Simulation summary

[r2SCAN+rVV10] Ruddlesden-Popper Sr₂MoO₄: largest atomic moment = 0.84 μB, magnetisation = 0.00 T, size of the spin polarisation at Fermi level = 0.00 %, lead of parallel spins over the best other order = -73 meV per magnetic atom
[HSE06] K3Er2TmO6 [C2/m] (remark: 4f levels left out): calculated least direct gap = 5.70 eV
[HSE06 + SOC] Bi1 O6 Sc1 Te1 [P3̄1c, #163], free holes: Seebeck coefficient at 600 K (doping 1e+18 per cm³) = 536 μV/K, Seebeck coefficient at 600 K (doping 1e+19 per cm³) = 341 μV/K, Seebeck coefficient at 600 K (doping 1e+20 per cm³) = 175 μV/K, Seebeck coefficient at 600 K (doping 1e+21 per cm³) = 88 μV/K
[r2SCAN] Cu₅Zn₇ intermetallic [C2/m, #12]: calculated band gap = 0.00 eV
[r2SCAN] KSm(SO4)2·H2O [P21/c], (100) surface, ending in O (out of OH) over O (out of SO), S (out of SO), O, H (out of OH) and O (remark: 4f levels left out): filled surface states above valence top = 0.78 eV, empty surface states below conduction bottom = 0.21 eV, tensile surface stress averaged over directions = 0.0 N/m
[r2SCAN] In₂Al₃Sb₅ (indium aluminum antimonide) [R3m, #160]: lowest optical phonon at the zone centre (negative if imaginary) = 29.41 cm⁻¹
[r2SCAN] RuCo₂Ag intermetallic [P3m1, #156], at 3 GPa: lowest optical phonon at the zone centre (negative if imaginary) = 65.83 cm⁻¹
[r2SCAN] Ag₅BiS₅ (silver bismuth sulfide) [C2/m, #12]: states at Fermi level with spin-orbit coupling = 0.37 per eV per atom
[r2SCAN] Ca2PdZn3Ga4 [P-4m2]: plasma frequency = 5.92 eV, rms Fermi velocity = 8.00 ×10⁵ m/s, resistivity times mean free path = 11.7 ×10⁻¹⁶ Ω m², lowest plasma frequency = 4.77 eV, highest plasma frequency = 6.42 eV, resistivity times mean free path along best axis = 9.85 ×10⁻¹⁶ Ω m²
[HSE06] β-Ga₂O₃, Ge_Ga-C_O complex (remark: the host may rearrange around C_O–Ge_Ga(+7); C_O–Ge_Ga(+7) may not be converged; C_O–Ge_Ga(+5) may not be converged; the host may rearrange around C_O–Ge_Ga(+5)): transition level above valence band (+7/+5) = 0.90 eV, transition level below conduction band (+7/+5) = 3.29 eV
[HSE06, with r2SCAN's spin-orbit correction] Ge2 S1 Se1 [Pmc2₁, #26]: calculated band gap in the cell = 1.54 eV; vs measured: Ge2 S1 Se1 (alloy, Pnma): band gap 1.38 eV (polarised absorption and photoreflectance)
[r2SCAN] TiV₂O₇ (titanium vanadium oxide) [Pa3̄, #205]: elastic constant (C11) = 135 GPa, elastic constant (C12) = 34.1 GPa, elastic constant (C44) = 32.2 GPa
[r2SCAN+rVV10] C15 PrPt₂ (100)/cubic TiN (100) stack: work of separation = 1.71 J/m², shortest distance across = 2.16 Å, contact potential = 1.45 eV
[r2SCAN] SrPt₄Ag intermetallic [F4̄3m, #216]: formation energy = -0.54 eV/atom
[r2SCAN] Ba4Sn2O [P21/m], (001) surface, ending in 2 Ba over Sn: work function = 2.01 eV
[HSE06] B6 Gd1 H24 K3 [P2₁/c, #14]: calculated band gap = 6.25 eV